{"formula": "Ag(111) on SnO(001) (litharge structure)", "xc": "r²SCAN+rVV10", "remark": "this method failed a lab check: a work of adhesion's change between two substrates", "work of separation [J/m²]": 0.820, "work of adhesion (at most twice the metal's surface energy) [J/m²]": 0.822, "contact angle [degrees]": 110}
{"formula": "perovskite PdRbF3", "xc": "r²SCAN and HSE06", "highest polar longitudinal frequency [cm-1]": 504}
{"formula": "rhombohedral TiP2Se6", "sg": "No. 146", "case": "temp. 300 K", "xc": "r²SCAN+rVV10", "median speed (heat carriers along the worst direction) [km/s]": 1.3, "median lifetime (heat carriers along the worst direction) [ps]": 44}
{"formula": "triclinic C9H7N3", "sg": "No. 2", "xc": "r²SCAN+rVV10", "energy above hull [meV/atom]": 297, "cohesive energy [eV/atom]": 5.16, "density [g/cm³]": 1.36}
{"formula": "hexagonal PdTiGe", "sg": "No. 189", "case": "(10-10) face, PdTiGe-terminated, with Pd beneath", "xc": "r2SCAN meta-GGA", "work function [eV]": 4.4}
{"formula": "rhombohedral TiS2", "sg": "No. 166", "xc": "r²SCAN+rVV10", "remark": "elastically unstable", "density [g/cm³]": 2.93, "measured": "TiS2 (C6, P-3m1): density = 3.27 g/cm³"}
{"formula": "La6Co13Sn", "sg": "I4/mcm", "case": "(101) surface, ending in Co over La and, on the other side, ending in La over Co and Co", "xc": "r2SCAN meta-GGA", "mean surface energy [J/m²]": 1.44, "mean tensile surface stress averaged over directions [N/m]": 1.0}
{"formula": "δ-InNi", "sg": "No. 221", "case": "(211) face, spin-paired calculation", "xc": "r2SCAN meta-GGA", "work function [eV]": 4.5}
{"formula": "tetragonal SnCs4S4", "sg": "No. 137", "xc": "r²SCAN+rVV10", "field gradient Vzz (S) [×10²¹ V/m²]": 14.2, "field gradient's asymmetry (S)": 0.13, "quadrupole coupling size (S) [MHz]": 23.8, "highest NQR line (S) [MHz]": 11.9}
{"formula": "tetragonal Al2ZnNiCa", "sg": "No. 107", "case": "with the lattice vectors of SrNiZnAl2", "xc": "PET-OMat-S (machine-learned potential)", "lowest optical phonon at the zone centre (negative if imaginary) [cm⁻¹]": 111.4}
{"formula": "trigonal AlGa3P2Sb2", "sg": "No. 156", "case": "uniaxially strained by +2% along [11-20], zero transverse strain", "xc": "r2SCAN meta-GGA", "density of states within about 0.2 eV of the Fermi level [states/eV per atom]": 0.025, "energy relative to the unstrained cell [meV/atom]": 3.506, "uniaxial stress, positive in tension [GPa]": 2.243}
{"formula": "Fe3Ni2", "sg": "R-3m", "xc": "r2SCAN meta-GGA", "mean linear thermal expansion at 300 K in the full quasi-harmonic approximation by r2SCAN [10⁻⁶/K]": 11.4, "share of the positive part of the expansion at 300 K that modes with a negative Grüneisen parameter cancel, by r2SCAN [%]": 0.00, "mismatch between 21 × 10⁻⁶/K and the mean linear thermal expansion at 300 K by r2SCAN [10⁻⁶/K]": 10.2}
{"formula": "orthorhombic CuIrB", "sg": "No. 43", "xc": "r2SCAN meta-GGA", "states at the Fermi level per eV per atom of its element (Ir 5d)": 0.21, "states at the Fermi level per eV per atom of its element (Cu 3d)": 0.053, "states at the Fermi level per eV per atom of its element (B 2p)": 0.11}
{"formula": "ZrNb3C2N2", "sg": "Pmmm", "xc": "PET-OMAD-S (machine-learned potential)", "lowest optical phonon at the zone centre (negative if imaginary) [cm⁻¹]": -96.44}
{"formula": "NbWFe4", "sg": "P-3m1", "xc": "r2SCAN meta-GGA", "nearest neighbours (Fe–Fe) [Å]": 2.38, "nearest neighbours (W–Fe) [Å]": 2.74, "nearest neighbours (Nb–Fe) [Å]": 2.82}
{"formula": "monoclinic AuCuAs2Te2", "sg": "No. 9", "case": "(110) face", "xc": "r²SCAN+rVV10", "surface energy [J/m²]": 0.4}
{"formula": "a-SiO (atomic ratio Si:O = 92:8, ρ = 2.261 g/cm³)", "xc": "r²SCAN with HSE06's shift", "remark": "a learned potential made the glass; this method failed a lab check: refractive index", "refractive index at 633 nm": 4.087}
{"formula": "P-3m1 PtSe2(0001) on I4/mcm Ta2Ni(110)", "xc": "r²SCAN+rVV10", "work of separation [J/m²]": 2.53, "shortest distance across [Å]": 2.53, "contact potential [eV]": 0.980}
{"formula": "trigonal Sb3SeI7", "sg": "No. 156", "xc": "r²SCAN+rVV10", "energy of formation [eV per atom]": -0.4}
{"formula": "IrBiO4", "sg": "P21/c", "case": "(001) surface, 11.0 Å film", "xc": "vdW-DF-cx", "remark": "doubtful: it includes the strain energy of another functional's geometry", "surface energy [J/m²]": 1.0}
{"formula": "orthorhombic Si3PF", "sg": "No. 36", "xc": "HSE06 hybrid DFT", "calculated band gap [eV]": 1.6}
{"formula": "orthorhombic Cs4Mn3AsF15", "sg": "No. 63", "xc": "r²SCAN+U", "volume [Å³ per atom]": 19}
{"formula": "orthorhombic Ir4Zr3HfCa2", "sg": "No. 21", "xc": "BEEF-vdW", "energy of formation [eV per atom]": -0.7}
{"formula": "orthorhombic Cu2La2O5", "sg": "No. 59", "xc": "r²SCAN+U", "largest atomic moment [μB]": 0.63, "magnetisation [T]": 0.00, "lead of parallel spins over the best other order [meV per magnetic atom]": -34.2}
{"formula": "Ba12MgZn5", "sg": "Immm", "xc": "r2SCAN meta-GGA", "net moment [μB per atom]": 0.1}
{"formula": "orthorhombic ZnPtSc", "sg": "No. 63", "case": "isolated Sn solute atom", "xc": "r2SCAN meta-GGA", "remark": "it replaces Sc; with a chemical potential of -1.69 eV for the replaced atom", "heat of solution from its element [eV]": -0.25}
{"formula": "trigonal Ba3Te2Se", "sg": "No. 164", "case": "conduction electrons", "xc": "r²SCAN with spin–orbit coupling", "Seebeck coefficient at 600 K (doping 1e+18 per cm³) [μV/K]": -583, "Seebeck coefficient at 600 K (doping 1e+19 per cm³) [μV/K]": -385, "Seebeck coefficient at 600 K (doping 1e+20 per cm³) [μV/K]": -197, "Seebeck coefficient at 600 K (doping 1e+21 per cm³) [μV/K]": -57}
{"formula": "tetragonal Au2SrF8", "sg": "No. 82", "xc": "r2SCAN meta-GGA", "shear modulus [GPa]": 8.9, "Young's modulus [GPa]": 24.0, "Poisson ratio": 0.36, "density [g/cm³]": 6.30, "hydrostatic bulk modulus [GPa]": 27.2, "universal anisotropy index": 1.3}
{"formula": "rhombohedral Ba2NBr", "sg": "No. 166", "case": "conduction electrons", "xc": "HSE06 with spin–orbit coupling", "Seebeck coefficient at 600 K (doping 1e+18 per cm³) [μV/K]": -618, "Seebeck coefficient at 600 K (doping 1e+19 per cm³) [μV/K]": -421, "Seebeck coefficient at 600 K (doping 1e+20 per cm³) [μV/K]": -229, "Seebeck coefficient at 600 K (doping 1e+21 per cm³) [μV/K]": -78}
{"formula": "trigonal Nb2Se3S", "sg": "No. 156", "xc": "HSE06 hybrid DFT", "calculated band gap [eV]": 0.0}
{"formula": "cubic BiGa8As7", "sg": "No. 216", "xc": "r²SCAN with spin–orbit coupling", "remark": "The undoped crystal's own electrons and holes change the coefficient by 10 μV/K or more up to 10¹⁹ per cm³ at 300 K, up to 10¹⁹ at 600 K and up to 10²⁰ at 900 K, and the second set's often at heavier doping and lower temperature too. Those values, of which some even have their sign reversed, hang on the gap, and on giving electrons and holes the same relaxation time. r2SCAN can close a real gap", "undoped carriers of each sign (300 K) [per cm³]": 5.5e+17, "undoped carriers of each sign (600 K) [per cm³]": 2.4e+18, "undoped carriers of each sign (900 K) [per cm³]": 6.2e+18}
{"formula": "cubic Mo", "sg": "No. 223", "xc": "r2SCAN meta-GGA", "volume [Å³ per atom]": 16, "measured": "Mo (Im-3m): volume = 15.58 Å³/atom (diffraction)"}